Computed values

MgAl3Te4I in P-3m1 was studied in r2SCAN+rVV10, where its atomic volume equals 32 Å³/atom.

Within HSEsol, Mg3ZnSe4 (magnesium zinc selenide) in P-43m is found to have an atomic volume of 25 Å³/atom.

NaB2F7 in P21/m was studied in GGA-PBE, where its atomic volume equals 16 Å³/atom.

Within r²SCAN, KBO2 in Pnma is found to have an atomic volume of 14 Å³/atom. Measurements on KBO2 (R-3c) find a volume of 14.37 Å³/atom (diffraction).

Within DFT-LDA, Zr3Al in Pm-3m is found to have an atomic volume of 20 Å³/atom. As measured, it has a volume of 21.18 Å³/atom (diffraction).

Within r2SCAN+rVV10, Li5Ir2 intermetallic in P4/mbm is found to have an atomic volume of 15 Å³/atom.

ZnGeN2 in R3m was studied in PET-OMAD-S (machine-learned potential), where its atomic volume equals 11 Å³/atom. Measurements on ZnGeN2 (Pna21) find a volume of 11.40 Å³/atom (diffraction).

Within GGA-PBEsol, Li7Hg intermetallic in Pm-3 is found to have an atomic volume of 18 Å³/atom.

Ga3AlO6 (gallium aluminum oxide) in Cm was studied in r2SCANh, where its atomic volume equals 10 Å³/atom.

YMgAg intermetallic in P-62m was studied in r²SCAN, where its atomic volume equals 23 Å³/atom. As measured, it has a volume of 23.37 Å³/atom (diffraction).

Ag2InGaS4 (silver indium gallium sulfide) in I-4 was studied in r2SCAN+rVV10, where its atomic volume equals 23 Å³/atom.

Li2TaB4H2 in P6/mmm was studied in r²SCAN, where its atomic volume equals 8 Å³/atom.

monoclinic AlNbO4 in C2/m was studied in r2SCAN+D4, where its atomic volume equals 12 Å³/atom.

KSn2SbTe4 in R-3m was studied in r2SCAN+rVV10, where its atomic volume equals 34 Å³/atom.

D022 NbPd3 in I4/mmm was studied in GGA-PBEsol, where its atomic volume equals 15 Å³/atom. Measurements on it find a volume of 15.01 Å³/atom (diffraction).

Within r2SCAN+rVV10, KAg3TiSe4 (potassium silver titanium selenide) in P-43m is found to have an atomic volume of 28 Å³/atom.

Within r2SCAN+rVV10, PrAs in P4/mmm is found to have an atomic volume of 25 Å³/atom. When PrAs (Fm-3m) is measured, the volume is 26.96 Å³/atom (diffraction).

Within r²SCAN, KSrP (potassium strontium phosphide) in P-62m is found to have an atomic volume of 31 Å³/atom.

BiMnS2Br in C2/m was studied in r2SCAN+rVV10, where its atomic volume equals 23 Å³/atom.

Within GGA-PBE, BaCeN2 (barium cerium nitride) in R-3m is found to have an atomic volume of 19 Å³/atom.

CuCd2AlTe4 in I-42m was studied in HSE, where its atomic volume equals 31 Å³/atom.

Within GGA-PBEsol, TiRh3 intermetallic in Pm-3m is found to have an atomic volume of 14 Å³/atom. Experiment gives it a volume of 13.96 Å³/atom (diffraction).

GaAlPAs in P3m1 (-1% biaxial strain in the (0001) plane) was studied in PET-OMat-S (machine-learned potential), where its atomic volume equals 22 Å³/atom.

LiReO4 (lithium rhenium oxide) in F-43m was studied in GGA-PBE, where its atomic volume equals 26 Å³/atom. In experiments on LiReO4 (P-1), the volume is 14.47 Å³/atom (diffraction).